Calculated properties

DFT-r2SCAN run on Sc4TiAu5 in P4/mmm finished: E_hull = 42 meV atom⁻¹, E_coh per atom = 4.55 eV per atom, Fermi-level density of states = 0.61 per eV per atom, Sommerfeld parameter γ from the bare DOS at EF = 14.4 mJ/(mol K²), crystal density = 10.62 g/cm3, E_form (SOC) = -0.789 eV per atom
DFT-r2SCAN run on LaEuAu2 in P2_1/m finished: E_hull = 3 meV atom⁻¹, E_coh per atom = 4.12 eV per atom, Fermi-level density of states = 0.80 per eV per atom, Sommerfeld parameter γ from the bare DOS at EF = 7.52 mJ/(mol K²), crystal density = 10.39 g/cm3, E_form (SOC) = -0.902 eV per atom
r²SCAN+rVV10 run on Sr2MgZnBi4 in I-4m2 finished: E_hull = 10 meV atom⁻¹, E_coh per atom = 2.84 eV per atom, Fermi-level density of states = 0.18 per eV per atom, Sommerfeld parameter γ from the bare DOS at EF = 3.36 mJ/(mol K²), crystal density = 7.53 g/cm3, E_form (SOC) = -0.627 eV per atom
r²SCAN+rVV10 run on Ca11SnSb9 in Iba2 finished: E_hull = 2 meV atom⁻¹, E_coh per atom = 3.65 eV per atom, Fermi-level density of states = 0.32 per eV per atom, Sommerfeld parameter γ from the bare DOS at EF = 15.8 mJ/(mol K²), crystal density = 4.42 g/cm3, E_form (SOC) = -1.122 eV per atom
PBEsol+DMFT run on WTa2Co in R-3m finished: γel = 10.292 mJ/(mol K²)
r²SCAN+DMFT at 600 K with a fixed double counting, paramagnetic run on FeS in P4/nmm, double counting: fixed, bands: r2scan, kelvin: 600 finished: DMFT spectral gap in the paramagnetic state = 0.0 eV, ratio of the DMFT effective mass to the band mass = 1.38, DMFT-calculated electronic heat capacity coefficient per f.u. = 2.5 mJ/(mol K²), largest long-lived local moment along one axis in paramagnetic DMFT = 0.17 μ_B, largest unscreened (instantaneous) local moment along one axis within DMFT = 1.74 μ_B [measured: FeS (P4/nmm): Sommerfeld coefficient 5.1 mJ/(mol K²) (at a low temperature, from the heat capacity, on a single crystal); FeS (hexagonal troilite, P-62c): band gap 0.04 eV]
PBEsol+DMFT run on RhCo7 in P-6m2 finished: γel = 106.08 mJ/(mol K²)
DFT-r2SCAN run on BaZn3P3 in Pm-3n finished: E_hull = 58 meV atom⁻¹, E_coh per atom = 3.00 eV per atom, Fermi-level density of states = 0.15 per eV per atom, Sommerfeld parameter γ from the bare DOS at EF = 2.45 mJ/(mol K²), crystal density = 4.72 g/cm3
PBEsol+DMFT run on ZrCr2Se in Cmcm (remark: not the ground state) finished: γel = 5.732 mJ/(mol K²)
DFT-r2SCAN run on Mg2SbN in R-3m finished: E_hull = 35 meV atom⁻¹, E_coh per atom = 3.35 eV per atom, Fermi-level density of states = 0.10 per eV per atom, Sommerfeld parameter γ from the bare DOS at EF = 0.96 mJ/(mol K²), crystal density = 4.59 g/cm3, E_form (SOC) = -0.664 eV per atom
PBEsol+DMFT run on Co4RhVS8 in R3m finished: γel = 25.40 mJ/(mol K²)
DFT-r2SCAN run on MnFeCo4Ga2 in R-3m finished: E_hull = 0.0 meV atom⁻¹, E_coh per atom = 4.30 eV per atom, Fermi-level density of states = 0.58 per eV per atom, Sommerfeld parameter γ from the bare DOS at EF = 10.96 mJ/(mol K²), crystal density = 8.82 g/cm3